Computed values

Q: What does r2SCAN with hybrid band edges give for a-Ge0.6Sc0.4O1.8 on a GaN substrate (remark: a learned potential made the glass)?
A: The valence band discontinuity (barrier for holes) is 1.40 eV.

Q: What does r²SCAN give for PdTi4S8 [C2/m]?
A: The shear elastic modulus is 35.3 GPa, the Young's modulus is 89.5 GPa, the Poisson coefficient is 0.27, the crystal density is 3.83 g/cc, the bulk modulus −V(∂P/∂V) is 60.7 GPa and the universal anisotropy index A^U is 1.5.

Task: estimate the r2SCAN+rVV10 result for melt-quenched amorphous HfO2–Al2O3–ZrO2 (70.3 mol% HfO2, 9.9 mol% Al2O3, 19.8 mol% ZrO2) (remark: a learned potential made the glass; this method failed its lab check; its conductivities tend to be low).
Answer: Allen–Feldman (AF) thermal conductivity at room temperature 0.873 W/(m·K) and 300 K thermal diffusivity 0.340 mm²/s

Task: estimate the r2SCAN + SOC result for electrons in SrAl2Si2 [P-3m1] (remark: The undoped crystal's own electrons and holes change the coefficient by 10 μV/K or more up to 10²⁰ per cm³ at 300 K, up to 10²⁰ at 600 K and up to 10²⁰ at 900 K, and the second set's often at heavier doping and lower temperature too. Those values hang on the overlap, and on giving electrons and holes the same relaxation time. r2SCAN can close a real gap. HSE06 gives these bands no gap).
Answer: 300 K Seebeck coefficient when doped to 1e+18 carriers per cubic centimeter -34 μV/K, 300 K Seebeck coefficient when doped to 1e+19 carriers per cubic centimeter -35 μV/K, 300 K Seebeck coefficient when doped to 1e+20 carriers per cubic centimeter -39 μV/K and 300 K Seebeck coefficient when doped to 1e+21 carriers per cubic centimeter -28 μV/K

Q: What does r2SCAN+rVV10 give for monoclinic SrBaAs4 [Pm]?
A: The elastic tensor component C44 is 32.2 GPa, the elastic tensor component C55 is 19.2 GPa, the elastic tensor component C66 is 34.2 GPa, the elastic tensor component C15 is -9.5 GPa, the elastic tensor component C25 is 12.4 GPa and the elastic tensor component C35 is -6.3 GPa.

Q: What does r2SCAN+rVV10 with HSE06 band edges give for a vacancy on the barium sublattice (V_Ba) in tetragonal Bi2Ba4O [I4mm] (4b site (0, 0.5, 0.16), under growth conditions most favorable to the defect) (remark: further charges may be stable)?
A: The ΔEf(q = -1) with the Fermi energy at the VBM is 1.61 eV and the ΔEf(q = -2) with the Fermi energy at the VBM is 1.70 eV.

Task: estimate the r2SCAN+rVV10 result for monoclinic Sc2DyK3Te6 [C2/m].
Answer: atomic volume 32.9 Å³ per atom

Q: What does r²SCAN give for Ba4B11O20F [Cmc21]?
A: The conduction-band effective mass along a is 0.66 m₀, the conduction-band effective mass along c is 0.70 m₀ and the b-axis electron effective mass is 0.77 m₀.

Experimentally, Al2Mn3Si3O12 (Ia-3d) has a volume of 9.81 Å³/atom (348 K, diffraction).
Q: What does r2SCAN+U give for spessartine (Al2Mn3Si3O12)?
A: The atomic volume is 9.8 Å³ per atom.

Task: estimate the r²SCAN result for LaTi2AlC [P4/mmm] (remark: doubtful: the cell and its end members may not have kept one structure).
Answer: mixing energy relative to Ti3AlC and La3AlC in the Pm-3m structure 378.5 meV/atom

Task: estimate the r2SCAN+rVV10 result for P63/mmc BaAgSb(0001) on P41212 SiO2(101).
Answer: minimum atom–atom distance between film and substrate 2.43 Å and interfacial dipole -5.48 eV

Q: What does Boltzmann equation in r2SCAN+U give for tetragonal VPbO3 [P4mm] (remark: without scattering by spins)?
A: The lattice thermal conductivity anisotropy κ_max/κ_min at room temperature (r2SCAN+U) is 1.68, the lattice thermal conductivity along the least conductive direction at room temperature (r2SCAN+U) is 7.83 W/(m·K) and the average lattice thermal conductivity at room temperature from the Boltzmann transport equation with r2SCAN+U is 11.37 W/(m·K).